DFT-HSE06 gives Mn2P12W (#15) a computed direct gap E_g^dir of 0.98 eV and a computed electronic band gap E_g with SOC included of 0.51 eV.
DFT-HSE06 gives double perovskite Ca2CrO6Ta a computed direct gap E_g^dir of 4.27 eV and a computed electronic band gap E_g with SOC included of 4.15 eV.
Measurements on Bi2Te1.5S1.5 (alloy, R-3m) find a band gap of 0.2 eV (ARPES at 10-80 K). DFT-HSE06 predicts that ordered Bi2Te1.5S1.5 (#160) has a computed direct gap E_g^dir of 0.73 eV and a computed electronic band gap E_g with SOC included of 0.00 eV.
DFT-HSE06 gives Bi5Nb3O15 (#30) a computed direct gap E_g^dir of 2.56 eV, a computed electronic band gap E_g with SOC included of 2.68 eV and a computed minimum direct band gap with spin-orbit coupling of 2.68 eV.
DFT-HSE06 gives O7Ta2Zn2 (#12) a computed direct gap E_g^dir of 5.28 eV, a computed electronic band gap E_g with SOC included of 5.13 eV and a computed minimum direct band gap with spin-orbit coupling of 5.27 eV.
DFT-HSE06 gives CaCuCrTe3 (P21/m) a computed direct gap E_g^dir of 0.73 eV.
Experiment gives I3PbTl (Cmcm) a band gap of 2.23 eV (powder, 295 K, diffuse reflectance). vdW-DF-cx gives I3PbTl (#63) a computed direct gap E_g^dir of 2.00 eV.
DFT-HSE06 predicts that ScCr3O9 (Cc) has a computed direct gap E_g^dir of 2.29 eV.
DFT-HSE06 gives Br7GaZr (#7) a computed direct gap E_g^dir of 4.06 eV and a computed electronic band gap E_g with SOC included of 3.99 eV.
As measured, KBiSe2 (alloy, Fm-3m) has a band gap of 0.84 eV (diffuse reflectance). HSEsol predicts that KBiSe2 (R-3m) has a computed direct gap E_g^dir of 2.07 eV.
DFT-HSE06 predicts that LaLuS3 (#62) has a computed direct gap E_g^dir of 3.46 eV and a computed electronic band gap E_g with SOC included of 3.35 eV.
DFT-HSE06 predicts that Ce2Cs3DyS6 (#12) (remark: 4f levels left out) has a computed direct gap E_g^dir of 2.81 eV.
In the lab, Fe2S4Si (Pnma) shows a band gap of 1.54 eV (direct). DFT-HSE06 gives Fe2S4Si (#62) a computed direct gap E_g^dir of 2.26 eV.
DFT-HSE06 gives C6H7BrClN (P-1) a computed direct gap E_g^dir of 4.91 eV and a computed electronic band gap E_g with SOC included of 4.71 eV.
DFT-r2SCAN predicts that CuLi3N2Sr (#109) has a computed direct gap E_g^dir of 0.70 eV.
r²SCAN+U predicts that LiTl2CrF6 (Fm-3m) has a computed direct gap E_g^dir of 3.37 eV and a computed electronic band gap E_g with SOC included of 3.33 eV.
DFT-HSE06 predicts that FrK2Ho(PO4)2 (P-3m1) (remark: 4f levels left out) has a computed direct gap E_g^dir of 6.74 eV, a computed electronic band gap E_g with SOC included of 6.58 eV and a computed minimum direct band gap with spin-orbit coupling of 6.70 eV.
DFT-HSE06 gives B4Ga3O12Sr (#155) a computed direct gap E_g^dir of 0.31 eV.
DFT-HSE06 gives CrSnSbO6 (P42nm) a computed direct gap E_g^dir of 3.84 eV, a mass per unit volume of 6.43 g/cm3 and a decomposition energy ΔE_d (compound minus competing phases) of -4 meV per atom.
DFT-HSE06 predicts that LiAgGaF5 (C2/c) has a computed direct gap E_g^dir of 4.64 eV, a computed electronic band gap E_g with SOC included of 4.54 eV and a computed minimum direct band gap with spin-orbit coupling of 4.54 eV.
DFT-HSE06 predicts that LuO2Tl (#166) has a computed direct gap E_g^dir of 2.18 eV and a computed electronic band gap E_g with SOC included of 1.81 eV.
r²SCAN+rVV10 gives ordered Mg0.2Cd0.8Te (#82) a computed direct gap E_g^dir of 1.56 eV.
DFT-PBEsol predicts that B4Be4Na2O11 (#1) has a computed direct gap E_g^dir of 4.93 eV.
DFT-HSE06 predicts that orthorhombic BaS3V (#36) has a computed direct gap E_g^dir of 1.96 eV.